DFT results

- Bi2CdCoO6 (P1, no. 1): r2SCAN+U volume per atom 14 Å³ per atom
- Mn3Rh (Pm-3m, no. 221): optB88-vdW volume per atom 12 Å³ per atom
- Ti5Mo3 (Im-3m, no. 229): LDA volume per atom 15 Å³ per atom
- PbAg2GeO4 (I222, no. 23), pressure: 8 GPa: HSE06 volume per atom 14 Å³ per atom
- Cd2MnI5Cl (Cm): rVV10 volume per atom 34 Å³ per atom
- Sr2Rh3PtSn4 (P-4m2, no. 115): r²SCAN volume per atom 22 Å³ per atom
- TiPdNiAl (F-43m): r2SCAN+rVV10 volume per atom 14 Å³ per atom
- IrAs3 (Im-3, no. 204): optB86b-vdW volume per atom 19 Å³ per atom; vs experimental value: volume = 18.97 Å³/atom (diffraction)
- La8PdAu2 (C2/m): r²SCAN volume per atom 31 Å³ per atom
- MgInBi (F-43m, no. 216): SG4 volume per atom 28 Å³ per atom
- HfTiAg3 (P4mm, no. 99): PBEsol volume per atom 17 Å³ per atom
- K3Y2ScSe6 (C2/m, no. 12): r2SCAN+rVV10 volume per atom 28 Å³ per atom
- CaLaSe2 (P4/mmm): r²SCAN volume per atom 27 Å³ per atom
- BaCu2 (I41/amd, no. 141): r²SCAN volume per atom 24 Å³ per atom
- CaLiBi (P63/mmc, no. 194): SevenNet-0 (machine-learned potential) volume per atom 27 Å³ per atom
- quartz-type GeO2, uniaxial [1-100] strain of -1.6%: MACE-MPA-0+D3(BJ) (machine-learned potential) volume per atom 14 Å³ per atom; vs experimental value: unstrained GeO2 (P3121): volume = 13.54 Å³/atom (298 K, diffraction)
- Zr3N (R-3c, no. 167): r²SCAN volume per atom 18 Å³ per atom
- Bi2O2Se (I4/mmm), -1.5% biaxial strain in the (110) plane: r²SCAN volume per atom 18 Å³ per atom; vs experimental value: unstrained Bi2O2Se (I4/mmm): volume = 18.49 Å³/atom (diffraction)
- GdY5Ag4Al2 (I4/mmm, no. 139): HSE06 volume per atom 24 Å³ per atom
- TlGaCl6 (C2, no. 5): r2SCAN+D3(BJ) volume per atom 25 Å³ per atom
- LiRh (P-6m2, no. 187): PBEsol volume per atom 13 Å³ per atom
- MgNb2Rh3 (P4/mmm, no. 123): HSE06 volume per atom 15 Å³ per atom
- In5P4Sb (Imm2): PET-MAD-S 1.6 (machine-learned potential) volume per atom 27 Å³ per atom
- GaSc3N3As (P3m1, no. 156): PET-MAD-S 1.6 (machine-learned potential) volume per atom 16 Å³ per atom
- La2Pt4GaSi3 (P-4m2): r²SCAN volume per atom 19 Å³ per atom
- SrCuGe3 (I4mm): MACE-MPA-0 (machine-learned potential) volume per atom 21 Å³ per atom
- Ba2AgAu6Si (R-3m, no. 166): r²SCAN volume per atom 25 Å³ per atom
- hexagonal-diamond Ge (P63/mmc): vdW-DF3-opt2 volume per atom 23 Å³ per atom; vs experimental value: Ge (Fd-3m): volume = 22.64 Å³/atom (298 K, diffraction)
- CdGaON (Pca21, no. 29): r²SCAN volume per atom 13 Å³ per atom
- V4Ru5Zn (R-3m, no. 166): r²SCAN volume per atom 13 Å³ per atom
- MnPd2 (Pnma, no. 62): r²SCAN volume per atom 15 Å³ per atom
- Ti3TaIn2 (P4/mmm, no. 123), pressure: 10 GPa: r²SCAN volume per atom 17 Å³ per atom